Compound  Symmetry  Method  Remark  ΔH_f [eV/atom]  expt.
Sr2InSn  P2_1/m  OFR2  doubtful: it includes the strain energy of another functional's geometry  -0.66  -
CdBiO2F  P21/m  rev-vdW-DF2  -  -1.60  -
Pt8In2P  P4/mmm  DFT (r2SCAN)  -  -0.48  -
In4NP2Sb  P3m1  MS-PBEl  -  0.10  -
LaNiSi  P-6m2  DFT (r2SCAN)  -  -0.72  -
CaNb2O5  Pmmn  DFT (r2SCAN)  -  -2.89  -
(NH4)2NaAlF6  Fm-3m  DFT (r2SCAN)  -  -1.84  -
Li4V7O12  C2/m  r2SCAN+U  -  -2.44  -
Ta3Nb5  R32  DFT (r2SCAN)  -  0.09  -
HfTiS4  P2/m  vdW-DF  -  -1.69  -
Zr4TiAl3  Fmmm  SevenNet-l3i5 (machine-learned potential)  -  -0.37  -
RbCsMgBr2Cl2  I4mm  BLYP  doubtful: it includes the strain energy of another functional's geometry  -1.91  -
B5C2N5  P2/c  DFT (r2SCAN)  -  -1.09  -
LaAgMo2O8  P-3m1  DFT (r2SCAN)  -  -2.25  -
potassium niobate  R-3  r2SCANh  -  -2.75  KNbO3 (orthorhombic perovskite, Amm2): formation enthalpy = -1336 kJ/mol (powder, 298 K, oxide melt solution calorimetry with thermochemical cycle)
Ga5Sb3N6As2  P3m1  DFT-PBEsol  -  0.05  -